The electron affinity of nickel is 1.16 eV. The measured electron affinity of titanium is 0.076 eV. In the gas phase, selenium has an electron affinity of 2.02 eV as a free atom. Terbium has an electron affinity of 0.13 eV. Nitrogen has no positive electron affinity: its atomic anion is unbound. The measured electron affinity of indium is 0.38 eV. The electron affinity of mercury is not positive, as its atom forms no stable anion. The element rubidium has an electron affinity of 0.49 eV. For ruthenium, the electron affinity is 1.05 eV. The measured electron affinity of palladium is 0.56 eV.